First-principles data

As measured, Al2O3 (C2/m) has a volume of 9.37 Å³/atom (diffraction). θ-aluminum oxide was studied in DFT (PBE), where its volume equals 9.7 Å³ per atom.

HgSrP2S6 in P312 was studied in r2SCAN+rVV10, where its density equals 3.62 g/cm³, its energy above competing phases equals 92 meV/atom and its cohesive energy equals 3.54 eV/atom.

Mn2RbI5 in C2 was studied in DFT (r2SCAN), where its magnetic moment equals 0.00 μB per atom.

spinel magnesium indium oxide in Fd-3m was studied in hybrid DFT (HSE06), where its calculated least direct gap equals 3.54 eV.

Within DFT (r2SCAN), Th2HgN2 in I4/mmm is found to have a density of 10.59 g/cm³, an energy above competing phases of -34 meV/atom, a cohesive energy of 5.90 eV/atom and a states at Fermi level of 0.32 per eV per atom.

Within r2SCAN+rVV10, AcBaTe2 in P4/mmm is found to have a magnetic moment of 0.00 μB per atom.

Within DFT (r2SCAN), Mn5S8 in P-3m1 is found to have a largest atomic moment of 4.01 μB, a magnetisation of 0.62 T, a size of the spin polarisation at Fermi level of 95 % and a lead of parallel spins over the best other order of -13 meV per magnetic atom.

A nanosheet of NbScS4 in P2/m (2-layer-thick film) was studied in PBE+D3(BJ), where its cleavage energy equals 0.51 J/m².

Within DFT (r2SCAN), SnCuZr in P63mc is found to have a volume of 18.8 Å³ per atom.

Within hybrid DFT (HSE06), Sr2BN2I in R-3m is found to have a calculated least direct gap of 4.10 eV.

A nanosheet of tantalum diselenide in C2/m (1 monolayer) was studied in PBE+D3(BJ), where its cleavage energy equals 0.63 J/m².

ruthenium aluminide in P4/mmm (constrained to the RuIr lattice) was studied in DFT (PBEsol) (remark: doubtful), where its mean Fermi velocity equals 4.561 10⁵ m/s.

Ti2NaKO5 in Cm was studied in r2SCAN+rVV10, where its static dielectric constant equals 9.9.

Experimentally, CoKO2 (P4/nmm) has a volume of 14.36 Å³/atom (diffraction). CoKO2 in P21 was studied in r2SCAN+U, where its volume equals 15.3 Å³ per atom.

Within DFT (r2SCAN), LuRb3Ge3O9 in Pna21 (remark: without LO-TO splitting) is found to have a highest zone-center phonon of 869 cm⁻¹.

Within r2SCAN+rVV10, SnIn4 in R-3m is found to have a least plasma energy over polarisations of 8.59 eV and a mean ε2 of the transitions between bands from 800 to 2500 nm of 73.1.